{"formula": "Mg2Y6N", "sg": "Fm-3m", "case": "-1.6% biaxial strain in the (001) plane", "xc": "GGA-PBEsol", "average DOS within approximately ±0.2 eV of the Fermi level [states/eV per atom]": 1.197, "strain energy per atom [meV per atom]": 4.212, "average in-plane normal stress (+ tensile, − compressive) [GPa]": -1.601}
{"formula": "CuSO4", "sg": "P21/m", "xc": "r²SCAN+U+rVV10", "first-neighbor distance r(S–O) [angstrom]": 1.45, "first-neighbor distance r(Cu–O) [angstrom]": 1.98}
{"formula": "Zr4RhPd3", "sg": "Pm", "xc": "r²SCAN", "second-order elastic constant C11 [GPa]": 196, "second-order elastic constant C12 [GPa]": 145, "second-order elastic constant C13 [GPa]": 135, "second-order elastic constant C22 [GPa]": 217, "second-order elastic constant C23 [GPa]": 126, "second-order elastic constant C33 [GPa]": 146}
{"formula": "cubic SnPt4Sr", "sg": "#216", "xc": "r²SCAN", "4d-projected local density of states at the Fermi level per eV per strontium atom": 0.17, "5d-projected local density of states at the Fermi level per eV per platinum atom": 0.48, "5s-projected local density of states at the Fermi level per eV per tin atom": 0.019, "5p-projected local density of states at the Fermi level per eV per tin atom": 0.68}
{"formula": "orthorhombic ScSi3", "sg": "#63", "xc": "r²SCAN", "ħω_p [eV]": 5.4, "Fermi-surface rms of the electron group velocity [×10⁶ m/s]": 0.78, "electron–phonon coupling-weighted log-average phonon energy ħω_log [meV]": 25, "λ-weighted rms phonon frequency √⟨ω²⟩ [meV]": 28, "λ⟨ω²⟩ [meV²]": 390, "median phonon energy weighted by α²F(ω)/ω [meV]": 25}
{"formula": "C30H36Cl4Mn2N6", "sg": "P-1", "xc": "r²SCAN+rVV10", "electron occupation of the 2p subshell per carbon atom": 2.7, "occupied C 2p band center relative to the valence band maximum [eV]": -5.97, "electron occupation of the 3p subshell per chlorine atom": 5.7, "occupied Cl 3p band center relative to the valence band maximum [eV]": -2.62}
{"formula": "In2Ga2PSb3", "sg": "Pmm2", "case": "Sn substituting for Sb (site 3 of 3), 1 in 12", "xc": "HSE", "theoretical E_gap (HOMO-LUMO) [eV]": 0.000}
{"formula": "chalcopyrite copper aluminum diselenide", "case": "biaxial ε_∥ = +3%, (100) plane", "measured": "unstrained CuAlSe2 (I-42d): volume = 21.54 Å³/atom (diffraction)", "xc": "LDA", "atomic volume [Å3/atom]": 21.6}
{"formula": "MgPd2Ag6", "sg": "C2/m", "xc": "r²SCAN", "avg. Bader vol. (Mg) [Å³]": 5.8, "avg. Bader vol. (Pd) [Å³]": 19.3, "avg. Bader vol. (Ag) [Å³]": 17.6}
{"formula": "monoclinic ZnPt5Mg6", "sg": "#10", "xc": "r²SCAN", "optical absorption per unit volume of a small spherical particle in water between 400 and 700 nm [μm²/μm³]": 19, "optical absorption per unit volume of a small spherical particle in water between 700 and 1350 nm [μm²/μm³]": 3.8}
{"formula": "CuBS2", "sg": "I-42d", "case": "interstitial H, in the growth that favours it most", "xc": "r²SCAN with HSE06 band edges", "formation energy for E_F in the middle of the band gap [eV]": 2.13}
{"formula": "orthorhombic In3ScF6", "sg": "#69", "xc": "r²SCAN", "calculated density [g/cm3]": 4.40}
{"formula": "HfRhPd2", "sg": "P4/mmm", "xc": "r²SCAN", "shear modulus μ [GPa]": 96.0, "Young's modulus [GPa]": 250, "Poisson ratio (ν)": 0.30, "calculated density [g/cm3]": 13.2, "bulk modulus −V(∂P/∂V) [GPa]": 209, "universal anisotropy index A^U": 0.35}
{"formula": "tetragonal Sn4InPd3Ba2", "sg": "#115", "xc": "r²SCAN", "electric field gradient (EFG) V_zz at barium nuclei [×10²¹ V/m²]": 4.32, "electric field gradient asymmetry η at the barium nucleus": 0.89, "absolute value of the nuclear quadrupole coupling constant of barium [MHz]": 24.7, "frequency of the uppermost Ba NQR line [MHz]": 13.9, "electric field gradient (EFG) V_zz at indium nuclei [×10²¹ V/m²]": -6.77, "electric field gradient asymmetry η at the indium nucleus": 0.00}
{"formula": "TiAg3Zn12", "sg": "P4/mmm", "case": "Ag and Zn on each other's sites, charge: 0", "xc": "r²SCAN", "E_f (close antisite pair) [eV]": -0.13}
{"formula": "hexagonal IrAuS2", "sg": "#194", "case": "for T = 600 K", "xc": "r²SCAN", "lattice thermal conductivity κ_L [W m⁻¹ K⁻¹]": 18, "isotopically pure κ_ph [W m⁻¹ K⁻¹]": 18, "phonon thermal conductivity for a grain size of 100 nm [W m⁻¹ K⁻¹]": 9.6, "thermal diffusivity α (lattice only) [mm²/s]": 8.5, "volumetric heat capacity at constant volume [MJ/(m³ K)]": 2.08, "specific-heat-weighted anharmonic phonon linewidth in percent of frequency": 0.92}
{"formula": "tetragonal TiTa2O6(001) surface", "sg": "#136", "case": "4.4 Å thick film", "xc": "r²SCAN", "net spin moment [μB/atom]": 0.00}
{"formula": "orthorhombic Bi2S2BrI", "sg": "#25", "xc": "GGA-PBEsol", "theoretical E_gap [eV]": 1.43}
{"formula": "triclinic ZnC8O4F4·4H2O", "sg": "#2", "case": "holes in the valence band", "xc": "r²SCAN + SOC", "remark": "The holes are so heavy that they may hop rather than move in bands, which the calculation assumes", "Seebeck coefficient at 300 K and a carrier concentration of 1e+18 cm⁻³ [uV/K]": 746, "Seebeck coefficient at 300 K and a carrier concentration of 1e+19 cm⁻³ [uV/K]": 547, "Seebeck coefficient at 300 K and a carrier concentration of 1e+20 cm⁻³ [uV/K]": 348, "Seebeck coefficient at 300 K and a carrier concentration of 1e+21 cm⁻³ [uV/K]": 145}
{"formula": "tetragonal BaCu4TiO17P4", "sg": "#90", "xc": "r²SCAN+U", "avg. Bader vol. (Ba) [Å³]": 24.4, "avg. Bader vol. (Cu) [Å³]": 10.8, "avg. Bader vol. (Ti) [Å³]": 7.8, "avg. Bader vol. (P) [Å³]": 2.7, "avg. Bader vol. (O) [Å³]": 14.2}
{"formula": "orthorhombic Pu2MnSrN4", "sg": "#63", "xc": "r²SCAN", "formation energy relative to the convex hull [meV per atom]": 46, "E_coh per atom [eV/atom]": 5.06, "calculated density [g/cm3]": 9.40, "formation energy with SOC [eV/atom]": -1.262}
{"formula": "Ca5AuGa4", "sg": "P4/mmm", "xc": "r²SCAN", "enthalpy of formation [eV/atom]": -0.54}
{"formula": "hcp cobalt", "sg": "#194", "measured": "bulk modulus = 191 GPa (298 K)", "xc": "OFR2", "bulk modulus B_0 [GPa]": 245}
{"formula": "orthorhombic AlScSr2O5", "sg": "#36", "case": "for T = 600 K", "xc": "r²SCAN", "force from third-order IFCs as % of that from second-order IFCs at classical thermal displacements": 23, "four-phonon percentage of the total scattering rate of heat-carrying phonons": 10, "coherence contribution to lattice thermal conductivity in percent": 20}